Sr₂HfZrO₆ [No. 123], external pressure of 5 GPa by HSE06@PBE -> calculated direct gap E_g,dir 5.715 eV
NbP [I41md] by PET-OMAD-S (machine-learned potential) -> V/N 15.6 A^3/atom
wurtzite BP by GGA-PBEsol (remark: without LO-TO splitting) -> top zone-centre optical mode 808 cm-1 [measured: BP (zinc blende, F-43m): highest zone-centre phonon 794 cm⁻¹ (300 K, Raman scattering)]
YbTl [No. 221] by PBEsol with the coupling to phonons -> linear specific heat coefficient 4.21 mJ/(mol K²)
Re₂P [No. 62] by r2SCAN meta-GGA -> mass per unit volume 16.37 g/cm³, energy above the lowest-energy combination of other phases -54 meV atom⁻¹, atomization energy per atom 6.46 eV atom⁻¹, D(E_F) 0.42 per eV per atom [measured: density 16.4 g/cm³ (C23 type, X-ray density, X-ray powder diffraction)]
TcRh2 [P63/mmc] by GGA-PBEsol -> phonon-limited resistivity along the most conductive direction at 300 K 7.88 μΩ-cm, resistivity anisotropy ρ_max/ρ_min 3.28, phonon contribution to the electrical resistivity at 77 K (Ziman formula) 1.20 μΩ-cm, phonon-limited temperature coefficient of resistivity α (300 K) 0.376 % per K, τ_Drude(300 K) 8.7 fs, unscreened plasma energy ħω_p calculated with the PBEsol functional 7.39 eV
NaTm₂PS₂ [No. 164], temperature: 300 by Boltzmann equation in PET-OMat, on a structure that the potential relaxed and DFT didn't -> coherence (tunnelling) conductivity normalised to total κ_L at 300 K (BTE, MLIP force constants) 2 %, proportion of heat-carrying phonon scattering due to 4-phonon interactions at 300 K (Peierls-Boltzmann equation, machine-learning force field) 11 %, cutoff MFP giving half of the total lattice thermal conductivity at 300 K by the BTE with a machine-learned force field 22.8 nm
Li2MgGe5 [I-42d] by r2SCAN meta-GGA -> magnetization M 0.00 Bohr magnetons per atom
Dion–Jacobson layered perovskite CsLaNb₂O₇ by a calculation of effective masses (r2SCAN on HSE06's structure, without spin-orbit coupling) (remark: or more) -> heaviest principal electron mass 50 mₑ, effective hole mass m_h* along the direction of largest mass 50 mₑ
FePS [No. 14] by r2SCAN meta-GGA -> mass per unit volume 4.99 g/cm³, energy above the lowest-energy combination of other phases -22 meV atom⁻¹, atomization energy per atom 4.17 eV atom⁻¹ [measured: density 4.84 g/cm³ (arsenopyrite type, 298 K, X-ray density)]
Rb₂MnH₅ [No. 123] by r2SCAN meta-GGA -> mass per unit volume 2.62 g/cm³, atomization energy per atom 2.25 eV atom⁻¹
ThNCl [No. 129] by r2SCAN, of the electrons alone, at long wavelengths -> birefringence 0.179, RI 2.346
LiMgPdSn [No. 216] by DFT-LDA (remark: without LO-TO splitting) -> top zone-centre optical mode 356 cm-1
Tl₂AlSe₂Br [No. 66] by r2SCAN+rVV10 -> magnetization M 0.00 Bohr magnetons per atom
tetragonal rutile SnO₂ by GGA-PBEsol (remark: without LO-TO splitting) -> top zone-centre optical mode 733 cm-1 [measured: highest zone-centre phonon 777 cm⁻¹ (rutile, single crystal, B2g mode)]
rock salt ScSb [No. 225] by GGA-PBEsol -> electronic density of states near the Fermi level (within about 0.4 eV) 0.201 states/eV per atom, G_H 36.82 GPa, Young's modulus E in the Hill approximation 94.50 GPa, elastic stiffness coefficient c11 168.4 GPa, elastic stiffness coefficient c12 24.79 GPa, elastic stiffness coefficient c44 22.73 GPa
LaIr₃Ga₂ [No. 191] by linear response in PBEsol -> total EPC strength 1.54 [measured: electron–phonon coupling constant 0.63 (hexagonal CeCo3B2-type, ceramic, by McMillan's formula, heat capacity and Tc)]
α-TiNI by rev-vdW-DF2 -> monolayer ionization potential 5.49 eV, vacuum level difference across the freestanding monolayer 0.00 eV, calculated band gap increase from bulk to freestanding monolayer 0.00 eV, net magnetic moment per unit area of a freestanding monolayer 0 μB per nm²
B2 CaCd [Pm-3m] by RPBE -> V/N 30.1 A^3/atom
K₂S₂O₇ [No. 15] by r2SCAN meta-GGA -> V/N 14.9 A^3/atom [measured: volume 14.95 Å³/atom (diffraction)]
Tl [P63/mmc] by AM05 -> calculated E_gap 0.00 eV [measured: band gap 0 eV (a metal, no gap)]
Rb3Co2H9 [R3m] by r2SCAN meta-GGA -> V/N 14.4 A^3/atom
Y4P3S [Pm-3m] by PET-OMAD-S (machine-learned potential) -> E_form -1.86 eV atom⁻¹
Cs₂Li₃InO₄ [No. 68] by r2SCAN meta-GGA -> magnetization M 0.00 Bohr magnetons per atom
rock salt SnSe by GGA-PBE -> mass per unit volume 5.90 g/cm³, energy above the lowest-energy combination of other phases -122 meV atom⁻¹, atomization energy per atom 3.33 eV atom⁻¹, D(E_F) 0.01 per eV per atom [measured: SnSe (Pnma): density 6.179 g/cm³ (273 K), cohesive energy 619 kJ/mol (heats of formation)]
FeOCl [Imm2] by r2SCAN+U -> V/N 19.4 A^3/atom [measured: FeOCl (Pmmn): volume 16.47 Å³/atom (diffraction)]
TlSrI₃ [No. 63] by r2SCAN+rVV10 -> mass per unit volume 5.30 g/cm³, energy above the lowest-energy combination of other phases 11 meV atom⁻¹, atomization energy per atom 3.19 eV atom⁻¹
TaVC [No. 156] by GGA-PBEsol -> direction-averaged ρλ 26.14 10⁻¹⁶ Ω m², in-plane ρλ product 27.45 10⁻¹⁶ Ω m², ρ_0λ along c 23.88 10⁻¹⁶ Ω m², Poisson's ratio ν_H in the Hill approximation 0.281, isotropic aggregate V_P 6.148 km/s, aggregate shear-wave velocity V_S 3.391 km/s
Ni₃Bi₂S₂ [No. 51] by r2SCAN meta-GGA -> mass per unit volume 8.38 g/cm³, energy above the lowest-energy combination of other phases 38 meV atom⁻¹, atomization energy per atom 3.77 eV atom⁻¹, D(E_F) 0.50 per eV per atom [measured: Ni3Bi2S2 (parkerite, Pmc21): density 8.4 g/cm³]
GaP, external pressure of 4 GPa by WC -> calculated direct gap E_g,dir 2.128 eV [measured: GaP (F-43m) at ambient pressure: smallest direct gap 2.78 eV (298 K, at zone centre)]
NdTaO₄ [No. 63] by GGA-PBE -> mass per unit volume 7.42 g/cm³, energy above the lowest-energy combination of other phases 62 meV atom⁻¹
SrZnCl₄ [No. 88] by GGA-PBE -> E_form -1.85 eV atom⁻¹